Simulation summary

compound; symmetry; case; method; remark; result; experimental value
AgSCN; R3m; -; DFT (r2SCAN); -; total magnetic moment per atom 0.00 μ_B/atom; -
orthorhombic CuSrO2; -; double counting: following, kelvin: 600; PBEsol+DMFT at 600 K; -; share of the density of states projected onto magnetic ions at the poorer gap edge in dynamical mean-field theory (0 if there is no gap or a wide band sets it) 49 %; -
CuAl2Se3Br; Cm; -; r²SCAN+rVV10; -; total magnetic moment per atom 0.00 μ_B/atom; -
NbMo3; P2/m; -; SevenNet-l3i5 (machine-learned potential); -; frequency of the lowest Γ-point optical mode (negative values denote imaginary frequencies) 120.0 cm-1; -
Cu3LiS8; R-3; -; DFT-PBEsol; -; "theoretical density 3.98 g/cm3; electronic DOS g(E_F) 0.55 per eV per atom"; -
2H-WSSe; -; point defect Re(W), 1 out of 8; DFT (LDA); doubtful; "total magnetic moment per cell 0.000 Bohr magnetons; maximum site-projected spin moment 0.000 Bohr magnetons"; -
HgK4As2; R-3m; -; DFT (r2SCAN); -; ΔH_f -0.57 eV atom⁻¹; -
CaSi2CN2; P2_1; -; DFT (r2SCAN); -; "theoretical density 3.28 g/cm3; crystal binding energy relative to isolated atoms 5.79 eV atom⁻¹"; -
Hf3SiO8; Cmmm; -; DFT-PBEsol; -; "ε_∞ (isotropic average) 4.596; directionally averaged long-wavelength refractive index 2.144"; -
CsNbB2O6; Cm; -; hybrid DFT (HSE06); -; "calculated smallest direct band-gap energy E_g,dir 5.31 eV; calculated band-gap energy (incl. SOC) 4.81 eV"; -
CuCsCl2; P3_221; -; r²SCAN+rVV10; -; "theoretical density 3.72 g/cm3; formation energy with respect to competing phases 50 meV atom⁻¹; crystal binding energy relative to isolated atoms 3.35 eV atom⁻¹"; -
ZnCaSe2; P3m1; -; DFT-PBEsol; -; "frequency of the lowest Γ-point optical mode (negative values denote imaginary frequencies) 32.74 cm-1; ε_∞ (isotropic average) 5.873; directionally averaged long-wavelength refractive index 2.424"; -
CoMn2Sb; Cmcm; -; DFT (r2SCAN); -; ΔH_f -0.04 eV atom⁻¹; -
Cs2HgSe2O6; R-3m; -; hybrid DFT (HSE06); -; calculated smallest direct band-gap energy E_g,dir 3.70 eV; -
sodium-doped SnS with a dopant concentration of 10^19.82 cm⁻³, annealed at 275 °C after growth at 700 °C, an anion share of 1 and a hydrogen partial pressure of 10^−2.5 bar; -; -; HSE (33% exact exchange) defect energies in mass action; hydrogen from H2 or its compound with the anion, whichever gives it the lower chemical potential; "log₁₀ of the hole density in cm⁻³ 19.94; log10 concentration at the solubility limit (at./cm³) 20.22; supersaturation expressed as a chemical potential difference -0.155 eV"; -
AlIrAgTi; F-43m; -; DFT (LDA); -; ΔH_f -0.52 eV atom⁻¹; -
Hg4Te3Se; P-43m; point defect As(Se), 1 out of 4; vdW-DF-cx; -; calculated occupied-unoccupied gap 0.000 eV; -
Ga2Y; P6/mmm; at 1 GPa; DFT (r2SCAN); -; "lattice parameter a 4.160 Å; lattice parameter c 4.119 Å; theoretical density 6.144 g/cm3; average nearest-neighbor distance 2.656 Å; shortest Ga–neighbor distance in the first coordination shell 2.402 Å; longest Ga bond length in the first coordination shell 2.402 Å"; Ga2Y (P6/mmm) at ambient pressure: a = 4.2, c = 4.1 Å
ZrCu; Pm-3m; -; revPBE; -; V/N 17.6 Å^3/atom; -
Au4Ag9Li3Te8; R3; -; r²SCAN+rVV10; -; incompressibility 45 GPa; -
Al2NiRu; P4/mmm; point defect Cu(Ru), 1 out of 8; DFT-PBE; -; density of electronic states g(E) within roughly 0.4 eV on either side of the Fermi level 0.370 states/eV per atom; -
ZnSiN2; R3m; (11-20) surface, 9.3-Å-thick slab; PBEsol+D3(BJ); doubtful: it includes the strain energy of another functional's geometry; surface formation energy 1.81 J/m^2; -
YNa3Br6; P2_1/c; -; r²SCAN+rVV10; -; total magnetic moment per atom 0.00 μ_B/atom; -
CdI2-type MgI2; P-3m1; sheet, 3 layers; r²SCAN+D3(BJ); -; cleavage energy E_cl 0.20 J/m^2; -